| Compound | Space group | System | Method | Remark | Result | measured |
|---|---|---|---|---|---|---|
| zinc-blende ZnTe(110) deposited on SiO2(100) (P4_12_12) | - | - | r2SCAN+rVV10 | - | shortest nearest-neighbour distance across the interface 1.83 Å | - |
| LaNi3Al9 (01-12) surface | R32 | top layer a half layer of Al, then Al | DFT-r2SCAN | - | tensile surface stress τ averaged over in-plane directions 1.3 N/m | - |
| Hf2N (dihafnium nitride) | P4_2/mnm | - | DFT-r2SCAN | - | magnitude of e²qQ/h at the N site 0.162 MHz; frequency of the uppermost N NQR line 0.127 MHz | - |
| HfTiIrAl8 | I4/mmm | - | DFT (LDA) | doubtful: it includes the strain energy of another functional's geometry | heat of formation -0.48 eV atom⁻¹ | - |
| HfAl2 | Cmmm | - | BLYP | - | atomic volume 18.5 Å³/atom | - |
| amorphous Ge21As18Te47Se14 | - | - | r2SCAN+rVV10 | a learned potential made the glass; this method failed its lab check; its conductivities tend to be low | thermal conductivity (Allen-Feldman, 100 K) 0.122 W/(m K); thermal conductivity (Allen-Feldman, 150 K) 0.127 W/(m K); thermal conductivity (Allen-Feldman, 200 K) 0.129 W/(m K); thermal conductivity (Allen-Feldman, 250 K) 0.130 W/(m K); thermal conductivity (Allen-Feldman, 400 K) 0.131 W/(m K); thermal conductivity (Allen-Feldman, 500 K) 0.131 W/(m K) | - |
| RbC (010) surface | Pnma | 11.7 Å slab | DFT-HSE06 | - | theoretical energy gap 3.13 eV | - |
| Rb4In2S5 | P-1 | - | r2SCAN+rVV10 shifted to the HSE06 gap | - | threshold energy for direct absorption of 1 per micrometer 3.39 eV; theoretical optical absorption onset relative to Eg 0.23 eV; threshold energy for direct absorption of 10 per micrometer 4.11 eV; α_direct at λ = 589 nm 0.00 per μm; ideal solar cell efficiency for a 0.5 μm thick absorber with direct absorption only 2.1 % | - |
| NpIClF | R3m | - | r2SCAN+rVV10 | - | Np 6d orbital occupancy per atom 1.2; mean energy of the filled neptunium 6d states measured from the valence band edge -4.31 eV; Np 5f orbital occupancy per atom 4.2; mean energy of the filled neptunium 5f states measured from the valence band edge -0.10 eV; I 5p orbital occupancy per atom 5.2; mean energy of the filled iodine 5p states measured from the valence band edge -2.10 eV | - |
| YPd2Zn4 (100) surface | P4_2/mnm | 3.7 Å slab | DFT (LDA) | - | work function 4.11 eV | - |
| AlN (aluminum nitride) | - | -2.4% (11-20) biaxial strain | DFT-PBEsol | - | atomic volume 10.2 Å³/atom | unstrained AlN (P63mc): volume 10.43 Å³/atom (diffraction) |
| valentinite (antimony(III) oxide) | - | -2.25% [001] uniaxial strain, lateral dimensions fixed | DFT-PBEsol | - | mean nearest-neighbor separation 2.019 Å; minimum first-shell distance around Sb 2.007 Å; maximum first-shell Sb–neighbour separation r_max 2.070 Å | - |